CsFeCr2O8 (space group C2/m); r²SCAN+U; crystal density 3.43 g cm⁻³; energy relative to the most stable decomposition products -32 meV/atom
ScBeAl (space group P-62m, No. 189), non-spin-polarized; r2SCAN; ΔHf -0.2 eV/atom
ZnO (space group F-43m); r2SCAN; V/N 12 Å³/atom [lab value: ZnO (P63mc): volume = 11.80 Å³/atom (diffraction)]
MgTlBi (space group P4/nmm, No. 129); r²SCAN+rVV10; total magnetic moment per atom 0.0 Bohr magnetons per atom
Cs2AuSb (space group Cmcm, No. 63); HSE06 with spin-orbit coupling; minimum direct gap minus fundamental gap from HSE06 with spin-orbit coupling 0.12 eV; spin–orbit lowering of the HSE06 gap Eg 0.03 eV
ScAlRh2 (space group P4/mmm, No. 123); r²SCAN+rVV10; average DOS within approximately ±0.4 eV of the Fermi level 0.213 states/eV per atom
RuIrNiAl3 (space group P4mm, No. 99); PET-OMAD-S (machine-learned potential); elastic tensor component C44 115.4 GPa; Poisson's ratio (Voigt–Reuss–Hill average) 0.267; polycrystalline P-wave velocity 5.992 km/s; transverse acoustic velocity vT in polycrystalline form 3.377 km/s; Debye temperature (elastic) 478.5 K
MgPbSe2 (space group R-3m, No. 166); GLLB-SC; electron effective mass 0.28 m0
Na3Ni5O10Br2 (space group P1, No. 1); r²SCAN+U (remark: the magnetic order is undecided); total magnetic moment per atom 0.0 Bohr magnetons per atom
CaCN2 (space group R-3m, No. 166); r2SCAN; ΔHf -1.0 eV/atom [lab value: formation enthalpy = -83.8 kcal/mol (298 K)]
TiV3C2As2 (space group P3m1, No. 156); r2SCAN; crystal density 6.42 g cm⁻³; energy relative to the most stable decomposition products 0 meV/atom; energy of cohesion 5.69 eV/atom; density of states at the Fermi energy 0.32 per eV per atom
RbTlTe (space group P21/m, No. 11); r²SCAN+rVV10; shear modulus 6 GPa; tensile modulus 15 GPa
ScSbO4 (space group I41/a); r2SCAN; ΔHf -2.5 eV/atom
SbP (space group Aem2), sheet, 1 layer; PBE+D3(BJ); cleavage energy 0.7 J/m²
Na2GeTeO6 (space group R3); a calculation of effective masses (r²SCAN on HSE06's structure, without spin-orbit coupling); hole effective mass in the lightest direction 13.66 m0; maximum eigenvalue of the hole effective-mass tensor 34.41 m0; energy separation to the next band at the valence band maximum 0.16 eV; minimum CB to CB+1 separation ΔE_min around the CBM 3.21 eV; minimum splitting between the top two valence bands near the VBM 0.01 eV
Na2BaTiO4 (space group I-42m, No. 121); r2SCAN; crystal density 4.04 g cm⁻³; energy relative to the most stable decomposition products 7 meV/atom; energy of cohesion 5.26 eV/atom
Sc2CrRh5B2 (space group P4/mbm, No. 127); PBE; crystal density 8.37 g cm⁻³; energy relative to the most stable decomposition products 39 meV/atom; energy of cohesion 6.04 eV/atom; density of states at the Fermi energy 0.49 per eV per atom
NiCr2S4 (space group C2/m, No. 12); r2SCAN (remark: the magnetic order is undecided); total magnetic moment per atom 0.0 Bohr magnetons per atom
Cd2P2Se6 (space group R-3); r²SCAN+D4; crystal density 5.04 g cm⁻³; energy relative to the most stable decomposition products -84 meV/atom [lab value: density = 5.2 g/cm³ (rhombohedral, calculated from X-ray cell)]
Lu4OsAu3 (space group Im-3m, No. 229), non-spin-polarized; r2SCAN; bulk modulus B0 120 GPa
LiNi3Cu3Ga (space group Amm2, No. 38); r²SCAN+rVV10 (remark: doubtful: it includes the strain energy of another functional's geometry); ΔHf -0.1 eV/atom
Ag2HgSI2 (space group Cmc21); r²SCAN with spin-orbit coupling; r2SCAN spin splitting at the valence band maximum 17 meV; Rashba parameter at the VBM (r2SCAN) 0.18 eV Å; uniaxial share of the spin texture around the valence band maximum, calculated with r2SCAN 91 %; r2SCAN overall share of valence-band-edge spins along a single axis 90 %; CBM spin splitting (r2SCAN) 0.000 meV
ZrSSe (space group P3m1, No. 156), two-dimensional crystal, 3-layer; PET-MAD-S 1.6+D3(BJ) (machine-learned potential); cleavage energy 0.4 J/m²
CoGaO3 (space group R-3, No. 148), temperature: 300; Boltzmann equation in PET-MAD, on a structure that the potential relaxed and DFT didn't; orientationally averaged κph at T = 300 K from the BTE with MLIP force constants 20.26 W/m·K; MLIP-BTE lattice thermal conductivity κL in the best-conducting direction at 300 K 20.57 W/m·K; phonon thermal conductivity κph in the direction where it is lowest, from the Boltzmann equation with an ML potential at 300 K 20.11 W/m·K; ratio of κL along the most conductive direction to that along the least conductive at 300 K (Boltzmann transport, ML interatomic potential) 1.02; directionally averaged lattice thermal conductivity κL of the isotopically pure crystal at 300 K from the phonon BTE with an ML potential 20.44 W/m·K; mean ratio of phonon linewidth to phonon frequency at 300 K from the Boltzmann equation with MLIP force constants 1.0 %
D022 TiAl3 (space group I4/mmm, No. 139), (001) biaxial strain, ε∥ = +1.5%, ε⊥ = 0; PBEsol; minimum optical phonon frequency ω_min at the Γ point (imaginary modes negative) 195.3 cm^-1; basal-plane ρe-ph at 300 K 11.40 μΩ-cm; ρc (phonon-limited, 300 K) 11.95 μΩ-cm; electron-phonon coupling strength λ 0.176; electron mean free path λ (300 K) 13.39 nm [lab value: TiAl3 (I4/mmm): resistivity = 20 μΩ cm (film, approximate value)]
InNbS2 (space group P63/mmc, No. 194); PBEsol; minimum eigenvalue of the electron-phonon resistivity tensor ρe-ph at 300 K 57.19 μΩ-cm; resistivity anisotropy ρ_max/ρ_min 1.06; phonon contribution to the electrical resistivity at 77 K (Ziman formula) 11.09 μΩ-cm; temperature coefficient of resistivity (TCR) due to electron-phonon scattering at 300 K 0.36 % per K; Drude relaxation time at 300 K 8.1 fs; plasma frequency (PBEsol) 3.21 eV
NaNbMoO6 (space group R3, No. 146); HSE06; computed min. direct gap 3.65 eV
fluorite CdF2, at 3 GPa; r2SCAN; hole eff. mass (directional harmonic avg.) 2.760 m0
Zr5HTe4 (space group I4/m); optB86b-vdW; crystal density 7.19 g cm⁻³; energy relative to the most stable decomposition products 11 meV/atom; density of states at the Fermi energy 0.38 per eV per atom
NaIn2 (space group P63/mmc, No. 194); r2SCAN; elastic tensor component C33 38.80 GPa; elastic tensor component C44 10.20 GPa; Poisson's ratio (Voigt–Reuss–Hill average) 0.281; polycrystalline P-wave velocity 3.179 km/s; transverse acoustic velocity vT in polycrystalline form 1.754 km/s; Debye temperature (elastic) 195.5 K
Na2Cd11 (space group Pm-3, No. 200); r2SCAN; V/N 23 Å³/atom
Ba2BiAcO6 (space group Fm-3m, No. 225); r2SCAN; crystal density 7.41 g cm⁻³; energy relative to the most stable decomposition products 50 meV/atom; energy of cohesion 5.20 eV/atom